CsCoS₂ (cesium cobalt sulfide) (#63) by DFT (r2SCAN) => density ρ 4.01 g/cm^3, E_hull (compound itself excluded from the hull) 72 meV per atom, cohesive energy (E_coh) 3.62 eV/atom
CaScTaN₃ (calcium scandium tantalum nitride) (#156) by r2SCAN+rVV10 => mean atomic volume 11.8 Å³/atom
RbAuTe₂ (rubidium gold telluride) (#127) by hybrid DFT (HSE06) => calculated E_gap 1.29 eV
half-Heusler TiCoSb by B3LYP => calculated lowest direct band-gap energy E_dir 2.908 eV
B2 TiCo by DFT (r2SCAN) => G 90 GPa, Young's modulus 227 GPa; vs observed: shear modulus 54 GPa, Young's modulus 143 GPa
Bi₂CoMnO₆ (bismuth cobalt manganese oxide) (#146) by r2SCAN+U => calculated min. direct gap 1.34 eV
Sc₂AlGe₂ (scandium aluminum germanide) (#71) by DFT (r2SCAN) => density ρ 4.72 g/cm^3, E_hull (compound itself excluded from the hull) 24 meV per atom, cohesive energy (E_coh) 4.60 eV/atom, density of states at the Fermi level 0.47 per eV per atom
InSbSTe₂ (#160), atomically thin sheet, 2-layer by PBEsol+D3(BJ) => cleavage energy 0.65 J/m2
Rb₂PtC₂ (rubidium platinum carbide) (#164) by DFT (PBE) => density ρ 4.77 g/cm^3, E_hull (compound itself excluded from the hull) -49 meV per atom, cohesive energy (E_coh) 4.64 eV/atom
rocksalt NaF by DFT (PBEsol) => ε_s 5.3; vs observed: static permittivity 5.05 (tabulated)
tetragonal CsO2 (I4/mmm) by DFT (LDA) => DOS near E_F (about ±0.2 eV) 1.968 states/eV per atom, avg. Fermi velocity v_F 1.127 10⁵ m/s, elastic constant C11 42.34 GPa, elastic constant C12 38.11 GPa, elastic constant C13 6.25 GPa, elastic constant C33 100.5 GPa
Li₂RhGa intermetallic (#216) by vdW-DF-cx => mean atomic volume 13.4 Å³/atom; vs observed: volume 13.72 Å³/atom (diffraction)
B₂PSb (#160), under uniaxial strain of -3% in the [0001] direction by PBE+D3 => mean atomic volume 14.4 Å³/atom
KCrSe2 (R-3m) by DFT (PBE) => density ρ 4.33 g/cm^3, E_hull (compound itself excluded from the hull) -29 meV per atom, cohesive energy (E_coh) 3.39 eV/atom
perovskite TlCrO₃ by DFT (r2SCAN) => largest on-site spin moment 2.830 Bohr magnetons; vs observed: ordered moment 2.46 μB (for Cr, 1.5 K, neutron powder diffraction)
Cs4EuMgTe4 (I222) by DFT (PBE) => net spin moment 0.70 μ_B/atom
Sc2InN3 (Immm), -2.4% uniaxial strain along [100] by hybrid DFT (HSE06) => calculated E_gap 2.17 eV
RuBe intermetallic (#221) by DFT (PBE) => G 105.6 GPa, Young's modulus 274 GPa
MoSCl (#2) by mBJ => calculated TB-mBJ direct–fundamental bandgap difference ΔE_g 0.41 eV
TiNb2Ga (P42/mmc) by DFT (r2SCAN) => mean atomic volume 16.9 Å³/atom
TiRu₂Ga intermetallic (#123) by DFT (PBEsol) => direction-averaged ρλ 9.922 10⁻¹⁶ Ω m², ρλ figure of merit for basal-plane transport 11.52 10⁻¹⁶ Ω m², out-of-plane (c-axis) ρλ product 7.769 10⁻¹⁶ Ω m², Voigt-Reuss-Hill Poisson ratio ν_VRH 0.314, v_L (polycrystal) 6.143 km/s, shear sound speed (polycrystalline) 3.197 km/s
Cu₂CoSiO₅ (#12) by r2SCAN+U => mean atomic volume 11.4 Å³/atom
SrTeO3 (P63mc) by DFT (PBE) => ΔE_f -1.88 eV/atom
Y₃Fe₅O₁₂ (yttrium iron oxide) (#230) by r2SCAN+U => mean atomic volume 11.9 Å³/atom; vs observed: volume 11.85 Å³/atom (diffraction)